Task: estimate the r2SCAN result for orthorhombic dicobalt silicide [Pnma].
Answer: bulk modulus 237 GPa

Q: What does a learned potential give for melt-quenched amorphous Ga13As22S65 (at.%)?
A: The density is 2.947 g/cm³, the number density is 38.258 atoms/nm³ and the mean coordination is 2.531.

Q: What does r2SCAN give for FrGdO2 [P63/mmc]?
A: The bulk over shear modulus is 2.08, the longitudinal sound speed is 3.94 km/s, the transverse sound speed is 2.13 km/s, the mean sound speed is 2.38 km/s, the Debye temperature is 262 K and the minimum lattice thermal conductivity is 0.62 W/(m K).

Q: What does r2SCAN give for hexagonal UIrB3 [P63/mmc]?
A: The nearest neighbours (B–B) is 1.74 Å, the nearest neighbours (Ir–B) is 2.31 Å and the nearest neighbours (U–B) is 2.55 Å.

Task: estimate the the study of a defect (r2SCAN+rVV10, against HSE06's band edges) result for H at an interstitial site in tetragonal AgCu9Be5Si5Te20 [I-4].
Answer: defect's formation energy in mid-gap, under the growth that favours it 1.37 eV

Task: estimate the GAM result for monoclinic ordered In0.5Al0.25Ga0.25As0.5Sb0.5 [Pm] (remark: without LO-TO splitting).
Answer: top optical phonon 300 cm⁻¹

Q: What does PET-OMAD-S (machine-learned potential) give for hexagonal YGa2 [P6/mmm]?
A: The volume is 20 Å³ per atom.
When YGa2 (P6/mmm) is measured, the volume is 21.10 Å³/atom (diffraction).

Task: estimate the vdW-DF-cx result for tetragonal BaIr2B2 [I4/mmm].
Answer: density of states within about 0.2 eV of the Fermi level 0.252 states/eV per atom

Q: What does r2SCAN give for hexagonal Y3RhAl3Ge2 [P-62m]?
A: The shear modulus is 73.2 GPa, the Young's modulus is 177 GPa, the Poisson ratio is 0.21, the density is 5.60 g/cm³, the hydrostatic bulk modulus is 99.6 GPa and the universal anisotropy index is 0.33.

Task: estimate the HSE06 result for a (001) film of Au2Ga5 (thickness ≈ 10 Å, indices referred to the ordered cell, Ag substituted for the outermost Au).
Answer: calculated band gap 0.0 eV

Task: estimate the HSE06 + SOC result for holes in tetragonal Cu2MgGeTe4 [I-42m].
Answer: Seebeck coefficient at 300 K (doping 1e+18 per cm³) 440 μV/K, Seebeck coefficient at 300 K (doping 1e+19 per cm³) 249 μV/K, Seebeck coefficient at 300 K (doping 1e+20 per cm³) 91 μV/K and Seebeck coefficient at 300 K (doping 1e+21 per cm³) 29 μV/K

Task: estimate the r2SCAN result for monoclinic Cu3Ti2Ta2O12 [C2/m].
Answer: distance to the next valence band of its spin 0.00 eV